| formula | space group | theory | result | experiment |
|---|---|---|---|---|
| AlCaB$_{3}$O$_{7}$ | Cmme | r²SCAN | bulk modulus B$_{0}$ 198 GPa | - |
| SiTe$_{2}$ | P2$_{1}$/c | r2SCAN+rVV10 | computed lowest direct bandgap 1.03 eV; computed fundamental gap including spin–orbit effects 0.89 eV | - |
| senarmontite (Sb$_{2}$O$_{3}$) | - | r2SCAN+rVV10 | ρ 5.67 g/cm³; energy relative to competing phases -32 meV/atom; cohesive energy (E$_{coh}$) 4.27 eV per atom | density = 5.58 g/cm³ (senarmontite); Sb2O3 (phase not stated): cohesive energy = 4.14 eV per atom (heats of formation) |
| MnGeSe$_{3}$ | P2$_{1}$/m | r2SCAN+rVV10 | elastic tensor component C$_{46}$ -2.1 GPa | - |
| delafossite CuInO2 | R-3m | r²SCAN | hole effective mass in the ab plane 2.0 m_0; hole eff. mass (c direction) 11 m_0 | - |
| HfSc$_{2}$K$_{2}$S$_{6}$ | C2/m | r²SCAN | E$_{form}$ -2.01 eV per atom | - |
| ZrPu$_{2}$Tl$_{3}$Te$_{6}$ | C2/m | r2SCAN+rVV10 | saturation magnetisation μ_0M_s 0.32 T | - |
| Al$_{2}$Mg$_{3}$La | Immm | r²SCAN | imaginary part of the interband dielectric function at 3 eV 12; imaginary part of the interband dielectric function at 5 eV 4.3 | - |
| C4H10CuIN2 | C2/m | r2SCAN+rVV10 | m*$_{h}$,b 1.7 m_0; valence-band hole effective mass at an angle of 17° to the reciprocal axis c* 2.6 m_0 | - |
| Ba$_{2}$HBr$_{2}$F | P$\bar{4}$m2 | r2SCAN+rVV10 | effective mass of conduction electrons within the a–b plane 0.45 m_0; electron effective mass along the c axis 1.0 m_0 | - |
| alpha-W$_{2}$LuKO$_{8}$ | - | LAK | longitudinal velocity of sound 4.56 km s⁻¹; transverse elastic wave velocity 2.25 km s⁻¹; θ$_{D}$ 312 K | Debye temperature = 303 K (calorimetric, T^3 term of the low-temperature heat capacity) |
| AgNa$_{2}$CsCl$_{4}$ | Cmcm | r2SCAN+rVV10 | computed E$_{g}$ 3.80 eV | - |